First-principles data

DFT (r2SCAN) predicts that La2Mg4IrAg [Amm2, No. 38] has an elastic constant C44 of 17.0 GPa, an elastic constant C55 of 30.9 GPa and an elastic constant C66 of 47.5 GPa.

linear response in r²SCAN gives LaMg4Pd [Pmma] an electron-phonon coupling constant λ of 0.47.

DFT-PBEsol predicts that K3NaCl4 [Cmmm, No. 65] has a hole effective mass m_h* harmonically averaged over directions of 1.499 m_e, a Voigt–Reuss–Hill shear modulus of 10.67 GPa, a Hill Young's modulus E_H of 27.14 GPa, a polycrystalline Poisson's ratio ν (Hill average) of 0.271 and a polycrystalline longitudinal elastic wave velocity v_l of 4.057 km s⁻¹.

r²SCAN+rVV10 shifted to the HSE06 gap predicts that Sr3BiN [P63/mmc, No. 194] has a calculated absorption edge offset above E_g of 0.20 eV, a lowest photon energy with direct absorption coefficient α_dir ≥ 10 μm⁻¹ of 1.87 eV, a direct-transition absorption coefficient α(589 nm) of 13 per μm and an ideal solar cell efficiency η (thickness L = 0.5 μm, direct absorption) of 25.5 %.

r²SCAN+D3 predicts that BiSeI [Pnma] has a formation energy per atom of -0.49 eV per atom. When BiSeI (Pnma) is measured, the formation enthalpy is -102.7 kJ/mol, or -0.3548 eV/atom (powder, 298 K, EMF of concentration cells).

hybrid DFT (HSE06) gives a La atom occupying a Sr lattice site in SrCa5S6 [C2/m, No. 12] (remark: further charges may be stable) an ε(+1/0) − E_v of 3.38 eV and a donor ionization energy (+1/0) of 0.05 eV.

r²SCAN + spin-orbit coupling gives braunite Mn7SiO12 an anisotropy constant K of -0.34 MJ/m³, an anisotropy energy E_ani of -0.064 meV per magnetic atom and a spin magnetization of 1.61 T.

DFT (LDA) gives AgRhS2 [R-3m, No. 166] an electron band mass of 0.26 m_e.

DFT (r2SCAN) gives the (111) Mg2(BO3)F surface [Pnma, No. 62] (terminated by half a plane of Mg2B2O6 over F, from the bulk band edges) a surface IP of 6.82 eV.

r²SCAN+rVV10 gives C3H4Cl2N4O4 [Cc, No. 9] an electron occupation of the 2p subshell per nitrogen atom of 2.6, an occupied N 2p band centre relative to the VBM of -5.85 eV, an electron occupation of the 3p subshell per chlorine atom of 4.9 and an occupied Cl 3p band centre relative to the VBM of -3.23 eV.

hybrid DFT (HSE06) predicts that UNi2As2 [P4/nmm, No. 129] has a calculated band-gap energy of 0.00 eV.

DFT (r2SCAN) gives Gd5Ir2 [C2/c, No. 15] an elastic constant C11 of 83.5 GPa, an elastic constant C12 of 47.4 GPa, an elastic constant C13 of 47.9 GPa, an elastic constant C22 of 95.8 GPa, an elastic constant C23 of 55.0 GPa and an elastic constant C33 of 103 GPa.